DFT results

formula  space group  system  method  remark  result  experiment
amorphous O-Hf (33.3 at.% Hf, balance O)  -  selenium-on-oxygen substitution, site-to-site average  r2SCAN  the same calculation in HSE06 failed its lab check; a learned potential made the glass  charge-state transition level (+2/+1) referenced to the VBM 2.16 eV; charge-state transition level (+1/0) referenced to the VBM 1.21 eV; charge-state transition level (0/-1) referenced to the VBM 4.07 eV; charge-state transition level (+2/0) referenced to the VBM 1.68 eV  -
Hf4MoGe3  I4/mcm  (101) surface, 7.0 Å film  r2SCAN  -  mean nearest-neighbour distance 2.690 Å; extent of the slab's atomic coordinates along the surface normal 5.996 Å; shortest interatomic distance 2.564 Å  -
LaMgMnSi2  I-4m2  -  r2SCAN  -  zz component of the La electric-field-gradient tensor in its principal axis system 2.34 ×10²¹ V/m²; quadrupole asymmetry parameter for lanthanum 0.00; size of the La NMR quadrupolar coupling CQ 11.6 MHz; highest zero-field quadrupole resonance frequency of the La nuclei 2.49 MHz; zz component of the Mg electric-field-gradient tensor in its principal axis system -0.18 ×10²¹ V/m²; quadrupole asymmetry parameter for magnesium 0.00  -
vanadyl molybdate (VMoO5)  P4/n  -  r²SCAN0  -  ΔHf -2.37 eV atom⁻¹  -
KNdP4O12  C2/c  -  r2SCAN  -  cell volume per atom 13.7 Å³/atom  volume 13.55 Å³/atom (diffraction)
Sc6Sn2Ge  P-62m  -  r2SCAN  -  Re εr at 633 nm wavelength 4.5; ε″(633 nm) 18  -
Y2FeAl4Ge2  I4/mmm  -  r2SCAN  -  density of electronic states at εF 0.36 per eV per atom  -
Li2UO3  Cmmm  -  r²SCAN+U shifted to the HSE06 gap  -  calculated excess of the optical onset over the energy gap 0.44 eV; direct-transition absorption onset at α = 10 × 10⁴ cm⁻¹ 3.24 eV; optical absorption coefficient for vertical transitions at a wavelength of 589 nm 0.00 per μm; ideal solar cell efficiency for a 0.5 μm thick absorber with direct absorption only 4.7 %  -
MgIr2Ga  Fm-3m  -  r2SCAN  -  N(EF) with SOC 0.28 per eV per atom  -
Al2PAs  P3m1  +3% uniaxial strain along [0001], other dimensions held  mBJ  -  calculated band gap 2.27 eV  -
BaGa2PaBr8  P2/m  -  r²SCAN+rVV10  -  calculated band gap 1.14 eV  -
LaMg3Ni8  R3m  -  r2SCAN  -  La 5d partial density of states at the Fermi level per eV per La atom 0.58; La 4f partial density of states at the Fermi level per eV per La atom 0.071; Ni 3d partial density of states at the Fermi level per eV per Ni atom 0.86  -
SrNi2Ge  R-3m  -  r2SCAN  -  incompressibility 81 GPa  -
ω-tungsten diboride  -  dilute-limit Al incorporation  r2SCAN  it replaces W; with a chemical potential of -0.51 eV for the replaced atom  impurity solution energy relative to its pure element 0.77 eV  -
Co6GeB2  Immm  -  r2SCAN  -  ωp 3.16 eV; vF,rms 2.32 ×10⁵ m/s; ρλ 15.0 ×10⁻¹⁶ Ω m²; minimum plasma frequency 2.92 eV; maximum plasma energy ħω_p 3.38 eV; ρλ along the most favorable axis 14.2 ×10⁻¹⁶ Ω m²  -
BaO  P63/mmc  -  r²SCAN+rVV10  -  electron density-of-states effective mass 0.43 m0; effective conduction band density of states (300 K) 7e+18 cm^-3; energy separation to the next conduction band 2.60 eV; effective mass (holes) 1.4 m0; valence band DOS mass 3.6 m0; NV (300 K) 1.7e+20 cm^-3  -
Mn2PdTe4  Fd-3m  -  r²SCAN+rVV10  -  average Bader charge of Mn 0.87 e; average Bader charge of Pd -0.19 e; average Bader charge of Te -0.39 e  -
Rb2PbHg2Te4  C2/m  -  r²SCAN+rVV10 shifted to the HSE06 gap  -  calculated excess of the optical onset over the energy gap 0.41 eV; direct-transition absorption onset at α = 10 × 10⁴ cm⁻¹ 2.17 eV; optical absorption coefficient for vertical transitions at a wavelength of 589 nm 9.4 per μm; ideal solar cell efficiency for a 0.5 μm thick absorber with direct absorption only 21.0 %  -
Yb5Pb3  P63/mcm  -  r2SCAN  -  absolute local spin moment on Yb including SOC 0.15 μ_B; total spin magnetization with SOC 0.83 μB per formula unit  -
ordered SrGe0.25Si0.75  Pmm2  -  r2SCAN  -  absorptive part of the interband relative permittivity at 0.5 eV 11; absorptive part of the interband relative permittivity at 0.75 eV 10; absorptive part of the interband relative permittivity at 1 eV 13; absorptive part of the interband relative permittivity at 1.25 eV 6.1; absorptive part of the interband relative permittivity at 1.5 eV 5.4; absorptive part of the interband relative permittivity at 2 eV 8.0  -
Mg3VS4  P63/mmc  -  r²SCAN+rVV10  -  ρ 3.06 g/cm³; energy relative to competing phases 43 meV/atom; cohesive energy per atom 4.40 eV atom⁻¹  -
Ta4Mn5Al  P4/mmm  -  r2SCAN  -  magnetization 0.46 T; degree of spin polarisation at the Fermi energy 11 %  -
Zn3BeTe4  I-42m  -  r²SCAN+rVV10 shifted to the HSE06 gap  -  static refractive index n(0) 2.70; electronic dielectric constant 7.31; n at 589 nm 2.93; long-wavelength refractive-index anisotropy 0.009; Δn(589 nm) 0.013; Abbe number Vd 9.6  -
NaLaMg4Zn12N12  P312  -  r²SCANh  -  ΔHf -0.34 eV atom⁻¹  -
hexagonal Zr(10-10)/cubic SrO(100)  -  -  r²SCAN+rVV10  this method failed a lab check: work of separation  work of separation 1.32 J/m^2  -
CaY2Ni4Al2  C2/m  -  r2SCAN  -  Re εr at 633 nm wavelength -3.4; ε″(633 nm) 15  -
Ni7Pt5  Pmmm  -  r2SCAN  -  density of electronic states at εF 1.07 per eV per atom  -
SrCa8As6  R-3  -  r²SCAN+rVV10  -  cell volume per atom 28.8 Å³/atom  -
In2C  I4/mmm  -  r2SCAN  -  cell volume per atom 23.2 Å³/atom  -
MgCdTe2  P3m1  -  r²SCAN+SOC  The undoped crystal's own electrons and holes change the coefficient by 10 μV/K or more up to 10¹⁸ per cm³ at 900 K, and the second set's often at heavier doping and lower temperature too. Those values hang on the gap, and on giving electrons and holes the same relaxation time. r2SCAN usually makes a gap too narrow. HSE06 gives these bands a gap of 1.52 eV  intrinsic thermopower at 600 K -622 μV/K; intrinsic thermopower at 900 K -430 μV/K  -
Pb2HgO2I2  C2/m  scheme: MBD-FI, parts: layers  HSE06+MBD-FI (on r²SCAN+rVV10's structures)  -  exfoliation energy at the HSE06+MBD-FI level 16.8 meV/Å²  -
MgSbSe2Br(010) surface  C2/m  t_film = 7.9 Å  HSE06  -  calculated band gap 2.49 eV  -